First-principles data

Compound  Space group  Case  Functional  Result  measured
Zr3FeAl3Si2  #189  -  PBEsol+DMFT  electronic specific heat coefficient 14.031 mJ/(mol K²)  -
Ti4NiBi2  #140  -  PBEsol+DMFT at 600 K with a fixed double counting  relative DMFT spectral weight of the magnetic ions at the poorer gap edge (taken as 0 for no gap or a gap set by a wide band) 0.00 %; electronic heat capacity coefficient by DMFT 30.73 mJ/(mol K²)  -
CuSn with 2/10 of the Cu sublattice occupied by Ag and 2/10 of the Sn sublattice by Ga  -  -  r2SCAN  relative formation volume ΔVf/V_elements -3.22 %; ΔfH -0.0169 eV/atom; E(compound) − E(competing phases) 0.041 eV/atom  -
WRh  Pmma  -  PBEsol+DMFT  electronic specific heat coefficient 3.486 mJ/(mol K²)  -
Cu2InSn  Pmm2  -  r2SCAN  energy above the hull (EAH) 64 meV atom⁻¹; atomisation energy per atom 3.33 eV atom⁻¹; DOS at EF 0.38 per eV per atom; γ_bare 3.60 mJ/(mol K²); calculated density 8.03 g/cc; ΔHf (incl. SOC) 0.033 eV atom⁻¹  -
RhPtZn6  #69  -  r2SCAN  energy above the hull (EAH) 98 meV atom⁻¹; atomisation energy per atom 2.81 eV atom⁻¹; DOS at EF 0.32 per eV per atom; γ_bare 6.00 mJ/(mol K²); calculated density 10.28 g/cc; ΔHf (incl. SOC) -0.306 eV atom⁻¹  -
ZnNiTi(PO4)3  #161  -  r2SCAN+U  energy above the hull (EAH) 75 meV atom⁻¹; DOS at EF 0.09 per eV per atom; γ_bare 3.6 mJ/(mol K²); calculated density 3.55 g/cc  -
Zn3Al2  #166  -  r2SCAN  energy above the hull (EAH) 26 meV atom⁻¹; atomisation energy per atom 2.29 eV atom⁻¹; DOS at EF 0.29 per eV per atom; γ_bare 3.40 mJ/(mol K²); calculated density 5.52 g/cc  -
K2Pu2O7  #15  -  r2SCAN  vibrational contribution to the entropy at 50 K 32 J/(mol K); vibrational contribution to the entropy at 100 K 95 J/(mol K); vibrational contribution to the entropy at 200 K 206 J/(mol K); vibrational contribution to the entropy at 298 K 290 J/(mol K); vibrational contribution to the entropy at 600 K 464 J/(mol K); vibrational contribution to the entropy at 1000 K 600 J/(mol K)  -
W2RuPt  #123  -  PBEsol  entropy at 298.15 K 138.76 J/(mol K)  -
AgTe4Se7  #8  -  r2SCAN+rVV10  energy above the hull (EAH) 93 meV atom⁻¹; atomisation energy per atom 2.62 eV atom⁻¹; DOS at EF 0.33 per eV per atom; γ_bare 9.5 mJ/(mol K²); calculated density 5.94 g/cc; ΔHf (incl. SOC) 0.061 eV atom⁻¹  -
MgNiPt2  #139  -  r2SCAN  energy above the hull (EAH) 46 meV atom⁻¹; atomisation energy per atom 4.93 eV atom⁻¹; DOS at EF 0.63 per eV per atom; γ_bare 5.88 mJ/(mol K²); calculated density 13.79 g/cc; ΔHf (incl. SOC) -0.474 eV atom⁻¹  -
Y8Ge3Te3Se  #166  -  r2SCAN+rVV10  energy above the hull (EAH) 65 meV atom⁻¹; atomisation energy per atom 5.20 eV atom⁻¹; DOS at EF 0.36 per eV per atom; γ_bare 12.9 mJ/(mol K²); calculated density 5.49 g/cc; ΔHf (incl. SOC) -1.384 eV atom⁻¹  -
Sr2MgPd3Ga4  P-4m2  -  r2SCAN  energy above the hull (EAH) 82 meV atom⁻¹; atomisation energy per atom 3.52 eV atom⁻¹; DOS at EF 0.57 per eV per atom; γ_bare 13.5 mJ/(mol K²); calculated density 6.40 g/cc  -
NbPtSi2  #129  -  PBEsol+DMFT  electronic specific heat coefficient 5.264 mJ/(mol K²)  -
ordered WTiS3.5Se0.5  #156  +1.5% isotropic strain within the (0001) plane  PBEsol+DMFT  electronic specific heat coefficient 3.276 mJ/(mol K²)  -
Sc4BBrCl4  #12  -  r2SCAN  energy above the hull (EAH) 0.0 meV atom⁻¹; atomisation energy per atom 4.72 eV atom⁻¹; DOS at EF 0.41 per eV per atom; γ_bare 9.7 mJ/(mol K²); calculated density 3.19 g/cc  -
full-Heusler TiRu2Al  -  -  PBEsol+DMFT  electronic specific heat coefficient 9.828 mJ/(mol K²)  -
CuZnV2O7  #5  -  r2SCAN  vibrational contribution to the entropy at 50 K 20 J/(mol K); vibrational contribution to the entropy at 100 K 64 J/(mol K); vibrational contribution to the entropy at 200 K 154 J/(mol K); vibrational contribution to the entropy at 298 K 228 J/(mol K); vibrational contribution to the entropy at 600 K 387 J/(mol K); vibrational contribution to the entropy at 1000 K 519 J/(mol K)  -
SrCuBiSb  P4/nmm  -  r2SCAN+rVV10  energy above the hull (EAH) 52 meV atom⁻¹; atomisation energy per atom 3.43 eV atom⁻¹; DOS at EF 0.44 per eV per atom; γ_bare 4.16 mJ/(mol K²); calculated density 7.43 g/cc; ΔHf (incl. SOC) -0.584 eV atom⁻¹  -
ordered Mg0.5Hg0.5S  #160  -  r2SCAN  vibrational contribution to the entropy at 50 K 14.0 J/(mol K); vibrational contribution to the entropy at 100 K 28.2 J/(mol K); vibrational contribution to the entropy at 200 K 52.4 J/(mol K); vibrational contribution to the entropy at 298 K 69.6 J/(mol K); vibrational contribution to the entropy at 600 K 102.8 J/(mol K); vibrational contribution to the entropy at 1000 K 127.8 J/(mol K)  -
zirconium orthogermanate (ZrGeO4)  #141  -  r2SCAN, quasi-harmonic to first order, at constant pressure, with the electrons' part, if any  heat capacity at constant pressure at room temperature (r2SCAN) 109.2 J/(mol K)  -
NdCo2P2  I4/mmm  -  PBEsol+DMFT  electronic specific heat coefficient 33.570 mJ/(mol K²)  -
BaPtZnIn  R3m  -  r2SCAN  energy above the hull (EAH) 56 meV atom⁻¹; atomisation energy per atom 3.55 eV atom⁻¹; DOS at EF 0.38 per eV per atom; γ_bare 3.56 mJ/(mol K²); calculated density 7.98 g/cc; ΔHf (incl. SOC) -0.634 eV atom⁻¹  -
Hf2Cu2Ga  #127  -  r2SCAN  energy above the hull (EAH) 46 meV atom⁻¹; atomisation energy per atom 4.98 eV atom⁻¹; DOS at EF 0.49 per eV per atom; γ_bare 5.80 mJ/(mol K²); calculated density 11.22 g/cc; ΔHf (incl. SOC) -0.312 eV atom⁻¹  -
SrCaBi3  Pnna  -  r2SCAN+rVV10  energy above the hull (EAH) 2 meV atom⁻¹; atomisation energy per atom 3.17 eV atom⁻¹; DOS at EF 0.25 per eV per atom; γ_bare 3.00 mJ/(mol K²); calculated density 7.55 g/cc; ΔHf (incl. SOC) -0.795 eV atom⁻¹  -
Sc4SiSe3  #13  -  r2SCAN  energy above the hull (EAH) 0.0 meV atom⁻¹; atomisation energy per atom 5.17 eV atom⁻¹; DOS at EF 0.39 per eV per atom; γ_bare 7.36 mJ/(mol K²); calculated density 4.50 g/cc  -
Ti12Al3Ge  Pmmm  -  r2SCAN  energy above the hull (EAH) 62 meV atom⁻¹; atomisation energy per atom 4.71 eV atom⁻¹; DOS at EF 0.98 per eV per atom; γ_bare 37.1 mJ/(mol K²); calculated density 4.55 g/cc  -
LaCoSn6  #123  P = 1 GPa  PBEsol+DMFT  electronic specific heat coefficient 18.896 mJ/(mol K²)  -
Fe2AlB2  #127  -  r2SCAN  energy above the hull (EAH) 23 meV atom⁻¹; atomisation energy per atom 5.36 eV atom⁻¹; DOS at EF 0.10 per eV per atom; γ_bare 1.20 mJ/(mol K²); calculated density 6.05 g/cc  -
Ba2Zn5Al3  #115  -  r2SCAN  energy above the hull (EAH) 59 meV atom⁻¹; atomisation energy per atom 2.44 eV atom⁻¹; DOS at EF 0.56 per eV per atom; γ_bare 13.3 mJ/(mol K²); calculated density 5.05 g/cc  -
cubic Laves phase YbNi2  -  -  r2SCAN  energy above the hull (EAH) 0.0 meV atom⁻¹; atomisation energy per atom 4.09 eV atom⁻¹; DOS at EF 1.66 per eV per atom; γ_bare 11.70 mJ/(mol K²); calculated density 11.01 g/cc; ΔHf (incl. SOC) -0.349 eV atom⁻¹  Sommerfeld coefficient = 573 mJ/(mol K²) (at a low temperature), formation enthalpy = -96.01 kJ/mol, or -0.3317 eV/atom (Knudsen effusion vapour pressures)